DFT results

formula  space group  functional  result  measured
Ga3SiCN3  Pm  r2SCAN  shear modulus 133 GPa; Young's modulus 328 GPa  -
Mg7MnO16  R-3, No. 148  r2SCAN  shear modulus 87 GPa; Young's modulus 216 GPa  -
FeScB2O6  R-3, No. 148  r2SCAN+U  shear modulus 93 GPa; Young's modulus 239 GPa  -
CuCrSbO6  P42nm  r2SCAN+U  shear modulus 89 GPa; Young's modulus 235 GPa  -
AlMoV14  P4/mmm, No. 123  r2SCAN  shear modulus 36.0 GPa; Young's modulus 99.8 GPa; Poisson ratio 0.39; density 6.42 g/cm³; hydrostatic bulk modulus 145 GPa; universal anisotropy index 1.4  -
B28C3  P1, No. 1  r2SCAN  shear modulus 203 GPa; Young's modulus 473 GPa  -
Bi2Cs3Br9 perovskite  -  r2SCAN+rVV10  shear modulus 8.3 GPa; Young's modulus 21.1 GPa; Poisson ratio 0.28; density 4.82 g/cm³; hydrostatic bulk modulus 15.8 GPa; universal anisotropy index 0.04  density = 4.65 g/cm³, bulk modulus = 12.3 GPa (powder)
AgCu7  Fmmm, No. 69  r2SCAN  shear modulus 47.4 GPa; Young's modulus 129 GPa; Poisson ratio 0.36; density 9.40 g/cm³; hydrostatic bulk modulus 153 GPa; universal anisotropy index 1.9  -
VMnAgO4  Pnma, No. 62  r2SCAN+U  shear modulus 35.0 GPa; Young's modulus 94.5 GPa; Poisson ratio 0.35; density 5.26 g/cm³; hydrostatic bulk modulus 103 GPa; universal anisotropy index 0.16  -
Ru2TiY  P4/mmm, No. 123  r2SCAN  shear modulus 67.1 GPa; Young's modulus 177 GPa; Poisson ratio 0.32; density 8.35 g/cm³; hydrostatic bulk modulus 162 GPa; universal anisotropy index 0.60  -
Ca3Te2Se  P-3m1, No. 164  r2SCAN+rVV10  shear modulus 30.1 GPa; Young's modulus 73.8 GPa; Poisson ratio 0.23; density 4.22 g/cm³; hydrostatic bulk modulus 45.1 GPa; universal anisotropy index 0.47  -
Al17La2  R-3m, No. 166  r2SCAN  shear modulus 31.1 GPa; Young's modulus 82.8 GPa; Poisson ratio 0.33; density 3.50 g/cm³; hydrostatic bulk modulus 80.9 GPa; universal anisotropy index 0.13  -
Ga2Se3O12  R-3, No. 148  r2SCAN  shear modulus 33.9 GPa; Young's modulus 85.1 GPa; Poisson ratio 0.26; density 4.08 g/cm³; hydrostatic bulk modulus 58.1 GPa; universal anisotropy index 0.19  density = 4.13 g/cm³ (rhombohedral, powder, X-ray density)
GeMoO4  C2/m, No. 12  r2SCAN+U  shear modulus 108 GPa; Young's modulus 282 GPa  -
CuPt2Pd  P4/mmm, No. 123  r2SCAN  shear modulus 59.1 GPa; Young's modulus 163 GPa; Poisson ratio 0.38; density 16.3 g/cm³; hydrostatic bulk modulus 220 GPa  -
BaSrMgTeO6  F-43m  r2SCAN  shear modulus 86.0 GPa; Young's modulus 212 GPa; Poisson ratio 0.23; density 6.05 g/cm³; hydrostatic bulk modulus 131 GPa; universal anisotropy index 0.19  -